formula	space group	system	theory	remark	result	experimental value
vertical ZrSSe/In2Se3-up heterostructure of monolayers	-	-	r2SCAN+rVV10 with HSE06 band edges	this method failed a lab check: barrier for holes	hole barrier from In2Se3-up into ZrSSe -0.563 eV	-
Ni6ZnAl8	R-3	-	r2SCAN	-	wavelength of the reflectance dip 430 nm; reflectance at the dip minimum 36 %	-
La3YO6	Ia-3	O vacancy	DD-RSH-CAM	further charges may be stable	double donor level (2+/1+) above Ev 3.82 eV; double donor level (2+/1+) below Ec 2.05 eV; donor level (1+/0) above Ev 4.90 eV; donor level (1+/0) below Ec 0.97 eV	-
monoclinic Y3Pd3Ga	C2/m	-	r2SCAN	-	hyperbolic bandwidth 0.00 eV; interband ε2 averaged over 800–2500 nm 38	-
monoclinic C9H6N2O3	P21/c	-	HSE06	-	calculated Eg (direct) 3.05 eV; calculated Eg (with SOC) 3.02 eV	-
trigonal SnW2O8	P-3m1	-	r2SCAN+D3(BJ)	-	a 5.826 Å; c-axis lattice parameter 5.828 Å; volumetric mass density 5.956 g/cc; average nearest-neighbor distance 1.795 Å	-
monoclinic C6F4I2	P21/c	under 1.5 GPa pressure	optB88-vdW	-	calculated bandgap 2.96 eV	-
VAu2	Cmcm	-	BEEF-vdW	in its own antiferromagnetic order	net magnetization 0.00 μB per atom	-
monoclinic C4H4I2CdN2	C2/c	-	r2SCAN+D3(BJ)	-	lowest q = 0 optical phonon frequency ν_opt (minus sign if imaginary) 25.08 cm^-1; ε∞ (isotropic average) 3.720; direction-averaged n(0) 1.929	-
tetragonal zinc germanium diarsenide (ZnGeAs2)	P-4m2	-	r2SCAN with spin–orbit coupling	The undoped crystal's own electrons and holes change the coefficient by 10 μV/K or more up to 10²⁰ per cm³ at 300 K, up to 10²⁰ at 600 K and up to 10²⁰ at 900 K, and the second set's often at heavier doping and lower temperature too. Those values, of which some even have their sign reversed, hang on the overlap, and on giving electrons and holes the same relaxation time. r2SCAN can close a real gap	intrinsic thermopower at 300 K 0 μV/K; intrinsic thermopower at 600 K -7 μV/K; intrinsic thermopower at 900 K -12 μV/K	-
BaFeF4	Cmc21	-	r2SCAN	-	cell volume per atom 15.1 Å³ per atom	volume = 15.33 Å³/atom (diffraction)
rhombohedral Bi2Se3(0001)/hexagonal K3As(0001)	-	-	r2SCAN+rVV10	-	work of separation 0.692 J m⁻²; minimum distance across the interface d_min 3.21 Å	-